Calculated properties

Cs2CuNbTe4 in Fddd; r2SCAN+rVV10 (remark: without LO-TO splitting); highest zone-center phonon frequency: 268 cm⁻¹
rock-salt BaS in Fm-3m; DFT (PBEsol) (remark: without LO-TO splitting); highest zone-center phonon frequency: 145 cm⁻¹ [measured: highest zone-centre phonon 150 cm⁻¹ (infrared reflection TO mode)]
Ti3NbCN3 in P4mm; DFT (PBEsol) (remark: without LO-TO splitting); highest zone-center phonon frequency: 674 cm⁻¹
Be2TiO4 in P21212; DFT (r2SCAN) (remark: without LO-TO splitting); highest zone-center phonon frequency: 987 cm⁻¹
CuBeF4 in Pnma; PBEsol+U (remark: without LO-TO splitting); highest zone-center phonon frequency: 862 cm⁻¹
NaScS2 in R-3m; PET-OMAD-S (machine-learned potential) (remark: without LO-TO splitting); highest zone-center phonon frequency: 338 cm⁻¹
PtK2 in Fm-3m; PET-OMAD-S (machine-learned potential) (remark: without LO-TO splitting); highest zone-center phonon frequency: 118 cm⁻¹
SrZrNi2Sb2 in R3m; MACE-MPA-0 (machine-learned potential) (remark: without LO-TO splitting); highest zone-center phonon frequency: 223 cm⁻¹
CsYO2 in I-42d; DFT (r2SCAN) (remark: without LO-TO splitting); highest zone-center phonon frequency: 679 cm⁻¹
Li2ZrF6 in C2/c; DFT (r2SCAN) (remark: without LO-TO splitting); highest zone-center phonon frequency: 589 cm⁻¹
zinc-blende AlAs, +1.5% (110) biaxial strain, out-of-plane dimension fixed; r2SCAN+D3(BJ) (remark: without LO-TO splitting); highest zone-center phonon frequency: 354 cm⁻¹ [measured: unstrained AlAs (zinc blende, F-43m): highest zone-centre phonon 363 cm⁻¹ (Raman)]
Sn2GeBr6 in R-3m; r2SCAN+rVV10 (remark: without LO-TO splitting); highest zone-center phonon frequency: 189 cm⁻¹
B2 MgAu in Pm-3m, uniaxial strain ε = -2.4% along [001]; DFT (PBEsol) (remark: without LO-TO splitting); highest zone-center phonon frequency: 207 cm⁻¹
double perovskite Cs2AgInF6 in Fm-3m; hybrid DFT (HSE06) (remark: without LO-TO splitting); highest zone-center phonon frequency: 491 cm⁻¹
MoSiAs in P4/nmm; DFT (PBEsol) (remark: without LO-TO splitting); highest zone-center phonon frequency: 454 cm⁻¹
TiNb2C in P63/mmc; DFT (PBEsol) (remark: without LO-TO splitting); highest zone-center phonon frequency: 630 cm⁻¹